- monoclinic Be(HCO3)(OH) [P21, no. 4]: HSE06 computed least direct gap 8.06 eV, density 1.99 g/cm³, energy above competing phases 36 meV/atom
- CsK2CuSi4 [Ama2]: PBEsol volume 30.7 Å³ per atom
- cubic cesium dichloroiodide [Pa-3, no. 205]: r2SCAN volume 40.5 Å³ per atom [experimental value: CsICl2 (R-3m): volume 35.27 Å³/atom (diffraction)]
- double perovskite Cs2AgAsCl6: r2SCAN energy of formation -1.43 eV per atom
- vanadium ditelluride, 2D form, 2L, θ = 180°, Te atop V: WC (remark: doubtful) density of states within about 0.2 eV of the Fermi level 0.287 states/eV per atom, spin polarisation near the Fermi level -21.80 %
- orthorhombic KPbPS4 [Pnma, no. 62]: r2SCAN+rVV10 net moment 0.00 μB per atom
- Sr2MgF6 [I4/mmm]: HSE06 energy of formation -3.87 eV per atom
- tetragonal ordered Sc0.5In0.5N [I-42d, no. 122]: PBEsol hole mass (harmonic mean over directions) 1.642 m_e, shear modulus (Hill average) 43.84 GPa, Young's modulus (Hill average) 119.2 GPa, elastic constant C11 171.8 GPa, elastic constant C12 122.6 GPa
- cubic Ga3InN [Pm-3m, no. 221]: PBE density of states within about 0.2 eV of the Fermi level 0.448 states/eV per atom
- zinc blende gallium arsenide [F-43m, no. 216], lead at the gallium position (PbGa), 1 in every 16 substituted: r2SCAN computed gap between filled and empty levels 0.000 eV
- Sn3GeO8 [Immm], +0.5% biaxial strain in the (100) plane: rigid-ion Morse (force field) energy relative to the unstrained cell 0.749 meV/atom, mean in-plane stress, positive in tension 2.115 GPa
- monoclinic Au3P3H4 [C2/c, no. 15]: r2SCAN energy of formation -0.10 eV per atom